| compound | symmetry | case | theory | remark | result | observed |
|---|---|---|---|---|---|---|
| In2TiF6 | P-3m1 | - | r2SCAN+U | - | formation energy -2.9 eV/atom | - |
| Ti3NbSn2C2 | P3m1 | - | r2SCAN | - | electrons per atom (filled shells, Ti 3d) 2.9; band centre from the Fermi level (filled shells, Ti 3d) -2.67 eV; electrons per atom (filled shells, Nb 4d) 4.2; band centre from the Fermi level (filled shells, Nb 4d) -3.22 eV; electrons per atom (filled shells, Sn 5s) 1.4; band centre from the Fermi level (filled shells, Sn 5s) -7.93 eV | - |
| C9H11FN2O3 | P-1 | - | r2SCAN+rVV10 | - | electron density of states mass 6.0 m_e; effective density of conduction states at 300 K 3.7e+20 per cm³; distance to the next conduction band 0.34 eV; hole mass 11 m_e; hole density of states mass 9.8 m_e; effective density of valence states at 300 K 7.7e+20 per cm³ | - |
| Hg2CdSeTe2 | Cm | - | PBEsol | - | lowest optical phonon at the zone centre (negative if imaginary) 22.11 cm⁻¹; mean lattice thermal conductivity at 300 K 1.165 W/(m K); mean lattice thermal conductivity at 300 K with a single isotope of each element 1.167 W/(m K) | - |
| VFe2Ir | P4/mmm | - | r2SCAN | - | magnetisation 0.84 T; spin polarisation at Fermi level -72 % | - |
| NbCoAu | Cmcm | - | r2SCAN | - | nearest neighbours (Co–Co) 2.33 Å; nearest neighbours (Co–Au) 2.55 Å; nearest neighbours (Nb–Co) 2.61 Å | - |
| NbVW2 | Immm | - | r2SCAN | - | states at Fermi level with spin-orbit coupling 0.80 per eV per atom; cohesive energy with spin-orbit coupling 6.57 eV/atom | - |
| La2MnNbN5 | Cmc2_1 | - | r2SCAN | - | net magnetic moment 0.0 μB/atom | - |
| Sr2Pd3Ga4Al | P-4m2 | - | r2SCAN | - | electrons per atom (filled shells, Pd 4d) 9.3; band centre from the Fermi level (filled shells, Pd 4d) -3.34 eV; electrons per atom (filled shells, Ga 4s) 1.3; band centre from the Fermi level (filled shells, Ga 4s) -6.38 eV; electrons per atom (filled shells, Ga 4p) 2.3; band centre from the Fermi level (filled shells, Ga 4p) -2.66 eV | - |
| InGaO3 | R-3 | Ga antisite on the In site (GaIn), optimal growth conditions for forming the defect | r2SCAN with HSE06 band edges | - | formation energy with Fermi level at valence band top (charge +2) -0.20 eV; formation energy with Fermi level at valence band top (charge +1) -0.61 eV; formation energy with Fermi level at valence band top (charge 0) 0.18 eV | - |
| TiTaAl4 | Amm2 | - | LDA | - | density of states within about 0.2 eV of the Fermi level 0.413 states/eV per atom | - |
| B11 TiAg | P4/nmm | - | HSE06 | - | volume 17 Å³/atom | TiAg (P4/mmm): volume = 17.17 Å³/atom (diffraction) |
| Zn2Sn2AsP3 | C2 | - | r2SCAN | - | vibrational free energy (50 K) 37 meV/atom; vibrational free energy (100 K) 34 meV/atom; vibrational free energy (200 K) 17 meV/atom; vibrational free energy (298 K) -11 meV/atom; vibrational free energy (600 K) -136 meV/atom; vibrational free energy (1000 K) -361 meV/atom | - |
| CaRu2GeAs | I4mm | - | PBEsol | - | lowest optical phonon at the zone centre (negative if imaginary) 140.3 cm⁻¹; resistivity from phonons at 300 K (in the basal plane) 32.88 μΩ cm; resistivity from phonons at 300 K (along c) 21.45 μΩ cm; electron-phonon coupling constant λ 0.325; electrons' mean free path at 300 K 6.286 nm | - |
| tetragonal perovskite SrZrO3 | - | Al substitutional on Zr (AlZr) | r2SCAN with HSE06 band edges | The perfect crystal gains by a distortion that a defect or a carrier set off in another calculation, so it is probably unstable at 0 K, and these numbers are for the undistorted form | emission width at 300 K (electron capture at charge 0) 0.69 eV | - |
| TaOBr3 | I4/mmm | - | a fit to the RPA's screening (on r2SCAN's bands) | - | inverse range of the screening 1.09 Å⁻¹ | - |
| Sc3InO | Cmcm | - | r2SCAN | - | states at the Fermi level 0.61 per eV per atom | - |
| La4As2O4S5 | P1 | - | r2SCAN | - | shear modulus 21.6 GPa; Young's modulus 57.4 GPa; Poisson ratio 0.33; density 4.89 g/cm³; hydrostatic bulk modulus 51.3 GPa; universal anisotropy index 3.3 | - |
| Gd7LuO12 | I2_12_12_1 | - | r2SCAN | - | net magnetic moment 0.3 μB/atom | - |
| Mg2(BO3)F | Pnma | Si on B's site, in the growth that favours it most | r2SCAN with HSE06 band edges | - | formation energy with Fermi level in mid gap 2.10 eV | - |
| Y3InTe2 | Immm | - | r2SCAN+rVV10 | - | states at the Fermi level 0.22 per eV per atom | - |
| NdCu2GeP | I4mm | - | MS-B86bl | - | calculated band gap 0.0 eV | - |
| monoclinic ZrO2 | P21/c | - | HSE06+D3 | - | calculated band gap 5.3 eV | band gap = 5.5 eV |
| Co2Rh3 | P-3m1 | double counting: fixed, bands: r2scan, kelvin: 600 | r2SCAN+DMFT at 600 K with a fixed double counting, paramagnetic | - | paramagnet's gap by DMFT 0.0 eV; paramagnet's largest lasting local moment along one axis by DMFT 0.73 μB; largest instantaneous local moment along one axis by DMFT 1.63 μB | - |
| La2Ni4Ga3Ge | P-4m2 | - | r2SCAN | - | electrons per atom (filled shells, La 5d) 2.2; band centre from the Fermi level (filled shells, La 5d) -2.72 eV; electrons per atom (filled shells, La 4f) 0.2; band centre from the Fermi level (filled shells, La 4f) -1.71 eV; electrons per atom (filled shells, Ni 3d) 8.9; band centre from the Fermi level (filled shells, Ni 3d) -1.87 eV | - |
| CaLaCu2Si2 | P-3m1 | - | r2SCAN | - | nearest neighbours (Cu–Si) 2.38 Å; nearest neighbours (Ca–Cu) 3.13 Å; nearest neighbours (La–Si) 3.19 Å | - |
| Ca3CdO4 | Pmmm | (001)-plane biaxial strain: -0.5% | PBEsol | - | lowest optical phonon at the zone centre (negative if imaginary) 106.2 cm⁻¹; mean electronic relative permittivity 4.359; long-wavelength refractive index (mean over directions) 2.088 | - |
| Na2NiF5 | C2/c | - | r2SCAN+U | - | electron mass (along b) 28 m_e; electron mass (along a) 39 m_e | - |
| CsCuZnTiS4 | P2 | - | HSEsol | - | calculated band gap 2.0 eV | - |
| YInHf2O7 | Imma | - | r2SCAN | - | density 7.954 g/cm³; lattice constant a 7.256 Å; lattice constant b 7.450 Å; lattice constant c 10.39 Å | - |
| Y2IrO6 | P4_2/mnm | 193Ir Mössbauer effect | r2SCAN | - | isomer shift against Ir metal (Ir) 0.81 mm/s | - |
| ordered AlP0.75As0.25 | Amm2 | neutral vacancy on the P sublattice (VP) (site 3 of 4), 32-site supercell, all Δμ = 0 relative to the elemental phases | r2SCAN | - | formation energy 4.7 eV | - |